Simulation summary

In the lab, unstrained ZrSiO4 (zircon, I41/amd) shows an electronic permittivity of 3.84 (above 10^12 Hz) and a refractive index of 1.92 (at 589 nm, 293 K). ZrSiO₄ (zirconium silicate) in I4₁/amd, tetragonal (+4.5% biaxial strain in the (110) plane, other dimensions held) was studied in r2SCAN meta-GGA, where its min. optical phonon freq. at Γ (imag. as negative) equals 145.8 1/cm, its relative permittivity εr (electronic contribution, averaged over directions) equals 3.989 and its mean long-wavelength refractive index equals 1.997.
The point defect Cr_La in SrLa₂O₄ in Fd3̄m, cubic was studied in HSE06 hybrid DFT, where its (+3/+2) triple donor level above the valence band equals 0.12 eV, its (+3/+2) triple donor level below the conduction band equals 5.02 eV, its (+2/+1) double donor level above the valence band equals 1.47 eV, its (+2/+1) double donor level below the conduction band equals 3.67 eV, its (+1/0) donor level above the valence band equals 2.08 eV and its donor ionization energy (+1/0) equals 3.06 eV.
Within MACE-MPA-0+D3(BJ) (machine-learned potential), the point defect Cd_Bi in Bi₂O₂Se (bismuth oxyselenide) in I4/mmm, tetragonal (1 in 10) is found to have a substitutional energy of 0.90 eV.
Experiment gives PbO (P4/nmm) a smallest direct gap of 2.84 eV (300 K, optical absorption). PbO (lead(II) oxide) in P4/nmm, tetragonal was studied in r2SCAN0, where its computed smallest direct gap equals 3.93 eV.
Mg₂ZnSn in P4/mmm, tetragonal was studied in r2SCAN meta-GGA, where its Drude plasma frequency equals 8.22 eV, its rms Fermi velocity ⟨v_F²⟩^(1/2) equals 12.8 ×10⁵ m/s, its interconnect figure of merit ρλ equals 9.72 ×10⁻¹⁶ Ω m², its minimum plasma frequency equals 7.78 eV, its max. plasma freq. equals 8.44 eV and its ρλ product along the best axis equals 9.48 ×10⁻¹⁶ Ω m².
Within r2SCAN+D3(BJ), HgI (mercurous iodide) in P6₃mc, hexagonal (at 0.5 GPa) (remark: doubtful) is found to have a D(E) averaged from about 0.2 eV below to about 0.2 eV above EF of 0.391 states/eV per atom and an average band velocity magnitude at EF of 3.538 10⁵ m/s.
Within HSE06 hybrid DFT, Zn₄NiCuGa₂ in P4/mmm, tetragonal is found to have a computed bandgap of 0.00 eV.
RuO₂(110) [P4₂/mnm] on a NbC(100) [Fm3̄m] substrate was studied in r2SCAN+rVV10, where its work of separation per unit area equals 2.06 J m⁻², its closest atomic contact across the interface equals 1.94 Å and its contact potential difference (CPD) equals 1.73 eV.
Lu₂MoO₆ in I4̄2m, tetragonal was studied in r2SCAN meta-GGA (remark: signs depend on the cell's orientation), where its Pockels coefficient r63 equals 0.63 pm/V and its Pockels coefficient r41 equals -0.11 pm/V.
HfTiSiGe in P21/m (+1.6% biaxial strain in the (001) plane) was studied in CHGNet 0.3.0 (machine-learned potential), where its E(ε) − E(0) equals 3.026 meV per atom and its average in-plane normal stress (+ tensile, − compressive) equals 1.769 GPa.
Y₂MnFe₃Ge₄ in C222, orthorhombic was studied in DFT (PBEsol), where its atomic volume equals 15.7 Å³/atom.
Within r2SCAN meta-GGA, Zr₆C₃ON₂ in C2/m, monoclinic is found to have an elastic constant C44 of 185 GPa, an elastic constant C55 of 154 GPa, an elastic constant C66 of 151 GPa, an elastic constant C15 of 20.6 GPa, an elastic constant C25 of -7.6 GPa and an elastic constant C35 of -2.7 GPa.
Within r2SCAN+rVV10, RaCm₂Si₂S₈ in Cc, monoclinic is found to have an avg. Bader vol. (Ra) of 30.3 Å^3, a ⟨V_Bader⟩(Cm) of 19.9 Å^3, an avg. Bader vol. (Si) of 5.5 Å^3 and an avg. Bader vol. (S) of 29.6 Å^3.
A neutral Ni vacancy in ZnNiSi2O6 in C2/c was studied in r2SCAN+U, where its change in net spin moment caused by a single vacancy equals 4 Bohr magnetons.
Within r2SCAN meta-GGA, TlIn(CO₃)₂ in C2/c, monoclinic is found to have a computed smallest direct gap including spin–orbit coupling (SOC) of 4.58 eV.
Within PET-OMat-S (machine-learned potential), HfTiSi in P6̄2m, hexagonal is found to have a min. optical phonon freq. at Γ (imag. as negative) of 107.0 1/cm.
a Li₅NbO₅(001) slab in C2/m, monoclinic (outermost layer a half layer of Li, subsurface Li and O, from the bulk band edges) was studied in HSE06 hybrid DFT, where its VBM depth below vacuum equals 5.17 eV.
Within PET-OMAD-S (machine-learned potential), MgHgBeS₃ in Imm2, orthorhombic (-1.5% biaxial strain in the (001) plane) is found to have an E(ε) − E(0) of 2.146 meV per atom and an average in-plane normal stress (+ tensile, − compressive) of -1.145 GPa.
Within r2SCAN meta-GGA, Sc₃Pd₂In₃ in P6̄2m, hexagonal is found to have a Vzz(Sc) of 2.60 ×10²¹ V/m², a (Vxx − Vyy)/Vzz at the Sc site of 0.32, an absolute value of the nuclear quadrupole coupling constant of scandium of 13.8 MHz, a highest Sc NQR frequency of 2.93 MHz, a Vzz(Pd) of 9.06 ×10²¹ V/m² and a (Vxx − Vyy)/Vzz at the Pd site of 0.00.
Within r2SCAN meta-GGA, La₃Ni₄Zn₄ in Immm, orthorhombic is found to have a hyperbolic spectral bandwidth Δ(ħω) of 0.00 eV and an average imaginary part of the interband relative permittivity (800–2500 nm) of 48.
Within r2SCAN meta-GGA, ZrTi₂AuO in P4/mmm, tetragonal is found to have a shortest Ti–O bond length of 2.07 Å, a shortest Zr–O bond length of 2.22 Å and a shortest Zr–Au bond length of 2.93 Å.
Hf4CN3 in R-3m was studied in r2SCAN meta-GGA, where its ε′(633 nm) equals -11 and its imaginary part of the dielectric constant at a wavelength of 633 nm equals 1.8.
Within MS-PBEl, C₄H₁₀Te in P1, triclinic (remark: doubtful: it includes the strain energy of another functional's geometry) is found to have an E_form of -0.11 eV per atom.
Gd3Lu5O12 in P1 was studied in r2SCAN meta-GGA, where its elastic constant C45 equals 9.2 GPa, its elastic constant C46 equals 0.3 GPa and its elastic constant C56 equals 0.0 GPa.